Computed values

1. Zr3GeO8 in I-42m, +0.75% shear strain between [001] and [110]: MS0 calculated minimum direct band gap 4.807 eV
2. ordered ZnSn0.5Si0.5P2 in I-4: HSE06 calculated minimum direct band gap 2.203 eV, orientationally averaged effective hole mass (harmonic average) 0.264 mₑ
3. Sc2S3 in R-3m: HSE06+D3 calculated minimum direct band gap 3.324 eV, median optical transition energy 6.049 eV; vs observed: Sc2S3 (Fddd): band gap = 2.8 eV
4. PbMg3SSe3 in Pmm2: PBEsol calculated minimum direct band gap 1.714 eV
5. C5H4N2O2 in P21/m, -3% uniaxial strain along [010], other dimensions held: DD-RSH-CAM calculated minimum direct band gap 6.502 eV
6. Ge13Si3 in R3m: r2SCAN-L calculated minimum direct band gap 0.537 eV
7. Cu2SnO2 in C2/c: HISS calculated minimum direct band gap 2.567 eV, orientationally averaged effective hole mass (harmonic average) 0.961 mₑ
8. HfNb2O7 in Pa-3, on the lattice of HfV2O7: HISS calculated minimum direct band gap 6.353 eV
9. GeS in P3m1: rev-vdW-DF2 calculated minimum direct band gap 1.402 eV; vs observed: GeS (Pnma): smallest direct gap = 1.7 eV (single crystal, 20 K, photoreflectance)
10. CdPb3Se2STe in Cm, on the lattice of CdHg3Se2STe: HSE06 calculated minimum direct band gap 1.509 eV
11. HfSi5C6 in R3, +3% biaxial strain in the (0001) plane: r2SCAN calculated minimum direct band gap 2.507 eV
12. Ba2CaS3 in Immm: HSE06 calculated minimum direct band gap 3.218 eV
13. Ga3As2Sb in P31m, (10-10) surface plane, 12.3 Å film: HSE06 calculated minimum direct band gap 1.518 eV
14. BaCd2O3 in Immm: HLE17 calculated minimum direct band gap 1.579 eV
15. LiAg2TaSe4 in I-4: GW (G0W0@r2SCAN) calculated minimum direct band gap 2.685 eV
16. Na2SnBrI3 in I4mm, at 3 GPa: evGW0@PBEsol calculated minimum direct band gap 1.070 eV
17. YScO2H2 in P-4m2: LDA calculated minimum direct band gap 3.067 eV